InGa2NAs2 (No. 44), +3.38% shear strain between [100] and [001] / DFT-PBEsol (remark: without LO-TO splitting) / ω_max(Γ): 435 cm-1
Zr5Ni3 (No. 123) / DFT-HSE06 (remark: without LO-TO splitting) / ω_max(Γ): 210 cm-1
CuSi2 (No. 123) / rVV10 (remark: without LO-TO splitting) / ω_max(Γ): 229 cm-1
Sc2Zn2Sn (Cmmm) / DFT-PBEsol (remark: without LO-TO splitting) / ω_max(Γ): 254 cm-1
Zn2Y2Cu2As3P (No. 8) / DFT-r2SCAN (remark: without LO-TO splitting) / ω_max(Γ): 287 cm-1
CIN (No. 160), at 3 GPa / r²SCAN+D3(BJ) (remark: without LO-TO splitting) / ω_max(Γ): 2224 cm-1 [lab value: CIN (R3m) at ambient pressure: highest zone-centre phonon 2172 cm⁻¹ (78 K, Raman)]
Mg2NiN2 (No. 12) / PET-MAD-S 1.6 (machine-learned potential) (remark: without LO-TO splitting) / ω_max(Γ): 703 cm-1
BaPr2Ti3O10 (No. 63) / DFT-r2SCAN (remark: without LO-TO splitting) / ω_max(Γ): 878 cm-1
MgTi2Cu3 (P4/mmm), on the lattice of MgTi2Pd3 / DFT-r2SCAN (remark: without LO-TO splitting) / ω_max(Γ): 219 cm-1
As4Se3Te3 (No. 8), -1% biaxial strain in the (100) plane / PET-OMAD-S+D3(BJ) (machine-learned potential) (remark: without LO-TO splitting) / ω_max(Γ): 225 cm-1
FeMnO3 (No. 148) / DFT-PBEsol (remark: without LO-TO splitting) / ω_max(Γ): 609 cm-1
germanium(II) selenide (No. 166) / r²SCAN+rVV10 (remark: without LO-TO splitting) / ω_max(Γ): 259 cm-1 [lab value: GeSe (gamma, hexagonal layered, P63mc): highest zone-centre phonon 269 cm⁻¹ (Raman spectroscopy)]
Hf2WAl3 (No. 166), -1.5% uniaxial strain along [0001] / DFT-PBEsol (remark: without LO-TO splitting) / ω_max(Γ): 491 cm-1
BaLa5S8 (No. 82) / DFT-PBEsol (remark: without LO-TO splitting) / ω_max(Γ): 271 cm-1
AgGe2BO6 (No. 15) / DFT-r2SCAN (remark: has imaginary modes; without LO-TO splitting) / ω_max(Γ): 1049 cm-1
Ca2AuGaSe4 (No. 121) / PET-MAD-S 1.6 (machine-learned potential) (remark: without LO-TO splitting) / ω_max(Γ): 232 cm-1
MgZrCd (No. 129) / PET-MAD-S 1.6 (machine-learned potential) (remark: doubtful: it relaxed to a cell whose proportions differ from the given one's by over 8%; without LO-TO splitting) / ω_max(Γ): 230 cm-1
wurtz-kesterite Li2ZnSnS4 / DFT-r2SCAN (remark: without LO-TO splitting) / ω_max(Γ): 390 cm-1
Bi2CrS4 (C2/m) / DFT-r2SCAN (remark: has imaginary modes; without LO-TO splitting) / ω_max(Γ): 322 cm-1
CrAlCl6 (R-3) / HSE12s (remark: without LO-TO splitting) / ω_max(Γ): 347 cm-1
Mg2PbSiP4 (No. 82), on the lattice of Mg2PbSiAs4 / PET-OMat-S (machine-learned potential) (remark: without LO-TO splitting) / ω_max(Γ): 386 cm-1
elemental iodine (No. 13), +2% biaxial strain in the (001) plane, other dimensions held / DFT (LDA) (remark: without LO-TO splitting) / ω_max(Γ): 149 cm-1 [lab value: unstrained I (Cmce): highest zone-centre phonon 189.7 cm⁻¹ (Raman spectroscopy)]
KGeTaO5 (No. 15) / DFT-PBEsol (remark: without LO-TO splitting) / ω_max(Γ): 928 cm-1
MnSnS4 (No. 10) / r²SCAN+rVV10 (remark: without LO-TO splitting) / ω_max(Γ): 358 cm-1
CsPH2 (No. 44) / DFT-HSE06 (remark: without LO-TO splitting) / ω_max(Γ): 2345 cm-1
Mg3Hg3Se5Te (No. 156) / DFT-r2SCAN (remark: without LO-TO splitting) / ω_max(Γ): 301 cm-1
Pt2CuZn (No. 47) / DFT-PBEsol (remark: without LO-TO splitting) / ω_max(Γ): 227 cm-1
Sr2(O2)F2 (No. 12) / DFT-r2SCAN (remark: without LO-TO splitting) / ω_max(Γ): 901 cm-1
Mn3Al (No. 225) / DFT-r2SCAN (remark: not the ground state; doubtful; without LO-TO splitting) / ω_max(Γ): 349 cm-1
Ti2VRuN4 (No. 187) / PET-OMat-S (machine-learned potential) (remark: without LO-TO splitting) / ω_max(Γ): 638 cm-1
La3AgO6 (No. 10) / DFT-PBEsol (remark: without LO-TO splitting) / ω_max(Γ): 603 cm-1
KAg2SbS4 (No. 121) / r²SCAN+rVV10 (remark: has imaginary modes; without LO-TO splitting) / ω_max(Γ): 379 cm-1